C11H12FIN4O3 [P1], under an applied pressure of 1 GPa by r²SCAN+D3(BJ) (remark: doubtful: two programs disagree under rVV10) => unit cell dimension b 6.698 angstrom; vs expt.: C11H12FIN4O3 (P1): a = 5.26, b = 7.157, c = 9.013 Å (single crystal, 293 K, single-crystal X-ray diffraction, on the paper's own axes)